Computed values

crystal; symmetry; functional; remark; result; measured
monoclinic KI₂; C2/m; r2SCAN+rVV10; -; "field gradient Vzz (K) 0.81 ×10²¹ V/m²; field gradient's asymmetry (K) 0.28; quadrupole coupling size (K) 1.18 MHz; highest NQR line (K) 0.596 MHz"; -
rhombohedral PtBaF₆; R3̄m; r²SCAN; doubtful; hole mass (harmonic mean over directions) 6.457 m_e; -
orthorhombic BeRaH₄; Ama2; r²SCAN; -; "electron density of states mass 0.92 m_e; effective density of conduction states at 300 K 2.2e+19 per cm³; distance to the next conduction band 0.88 eV; hole mass 2.0 m_e; hole density of states mass 3.4 m_e; effective density of valence states at 300 K 1.6e+20 per cm³"; -
face-centered cubic Al(100) on top of orthorhombic perovskite BaTiO₃(100); -; r2SCAN+rVV10; -; "shortest distance across 1.87 Å; interface dipole 0.00648 eV"; -
BaAl2Si2; Cmcm; r²SCAN; -; "electron phonon coupling lambda 0.43; three lowest branches share of lambda 22 %; superconducting temperature 0.40 K; superconducting temperature anisotropic 1.4 K; superconducting temperature by McMillan's formula 0.47 K; superconducting temperature by Allen and Dynes formula 0.48 K"; -
orthorhombic Ag₂BaGeS₄; I222; r²SCAN; -; "electron density of states mass 0.31 m_e; effective density of conduction states at 300 K 4.4e+18 per cm³; distance to the next conduction band 1.50 eV; hole mass 0.50 m_e; hole density of states mass 0.50 m_e; effective density of valence states at 300 K 8.8e+18 per cm³"; -
AlBNSb; P3m1; r2SCAN+rVV10; -; "density 5.123 g/cm³; mean distance to the nearest neighbour 1.959 Å; lattice constant a 3.129 Å; lattice constant c 19.91 Å; mean distance from the Sb site to its first shell of neighbours 2.267 Å"; -
ZnGa2GeN4; I-42m; evGW0@PBEsol; -; calculated smallest direct gap 3.133 eV; ZnGa2GeN4 (alloy, P63mc): band gap = 3.02 eV
cubic Al₆Cd₄O₁₂Te; I4̄3m; DD-RSH-CAM with spin-orbit coupling; -; calculated band gap 5.19 eV; -
P3121 Se(10-10) on I-42d CuInS2(110), fit 2; -; r2SCAN+rVV10; -; "work of separation 0.309 J/m²; shortest distance across 2.38 Å; interface dipole -0.102 eV"; -
triclinic V₄LiO₅F₇; P1; r2SCAN+U; the magnetic order is undecided; magnetic moment 0.00 μB/atom; -
cubic Al₇Cu; Fm3̄m; r²SCAN; -; volume 15.3 Å³/atom; -